DFT results

Mn2Cs3Br2Cl5 (space group I4/mmm) by HSE06 hybrid DFT -> calculated bandgap energy 5.2 eV
BiOS (space group Cmce) by HSE06 hybrid DFT -> calculated bandgap energy 1.0 eV
ScSi2 (space group I41/amd) by HSE06 hybrid DFT -> calculated bandgap energy 0.0 eV
Ruddlesden–Popper Fe2Tb2SrO7 by HSE06 hybrid DFT (remark: 4f levels left out) -> calculated bandgap energy 3.8 eV
MoSSe (space group Pnnm) by HSE06+D3 -> calculated bandgap energy 1.5 eV; vs measured: MoSSe (P3m1): band gap 1.96 eV (film, 1 layer, 13 K, scanning tunnelling spectroscopy)
VRu2Cd (space group Fm-3m), at 10 GPa by MS2 -> calculated bandgap energy 0.0 eV
CdPt3 (space group Pm-3m), ε_biax = +1.6% in the (001) plane by GAM -> calculated bandgap energy 0.0 eV
Sn3Pd2Cu6Sb (space group Pmm2) by HSE06 hybrid DFT -> calculated bandgap energy 0.0 eV
MgCoAgIn (space group P-42m) by SCAN+rVV10 -> calculated bandgap energy 0.0 eV
UCdPb2O8 (space group Pmmm) by HSE06 hybrid DFT -> calculated bandgap energy 1.2 eV
ScCuCaTeSe2 (space group Cmcm) by HSE06 hybrid DFT -> calculated bandgap energy 1.1 eV
CuAgBaSi (space group R3m) by HISS+SOC -> calculated bandgap energy 0.0 eV
Nb3LaBa4O12 (space group Fmm2) by HSE06 hybrid DFT -> calculated bandgap energy 0.0 eV
TaNi2YO6 (space group R3), cell parameters taken from ScNi2TaO6 by DFT (PBEsol) -> calculated bandgap energy 1.0 eV
Rb3As2Br6Cl3 (space group P-3m1) by HSE06 hybrid DFT -> calculated bandgap energy 2.6 eV
C6H3ClN2O4 (space group P2_12_12_1) by HSE06 hybrid DFT -> calculated bandgap energy 3.3 eV
demicheleite-(Br) (BiSBr) (space group Pnma), r2SCAN+rVV10 optimized structure by G0W0 from r²SCAN -> calculated bandgap energy 2.9 eV; vs measured: band gap 1.95 eV (experimental value quoted from Springer Materials)
Na6UMo4O18 (space group P-1) by HSE06 hybrid DFT -> calculated bandgap energy 4.3 eV
Pb2Sn2SeTe3 (space group R-3m) by r2SCAN meta-GGA -> calculated bandgap energy 0.5 eV
In2Tl3RbBr6 (space group C2/m) by HSE06 hybrid DFT -> calculated bandgap energy 2.6 eV
Al3Zn7 (space group C2/m) by r2SCAN meta-GGA -> calculated bandgap energy 0.0 eV
AlCdSiAs3 (space group C222_1) by HSE06 hybrid DFT -> calculated bandgap energy 1.8 eV
IrZnAsO6 (space group P-31c) by HSE06 hybrid DFT -> calculated bandgap energy 0.2 eV
C22H18F4I2N2S2 (space group P-1) by HSE06 hybrid DFT -> calculated bandgap energy 3.5 eV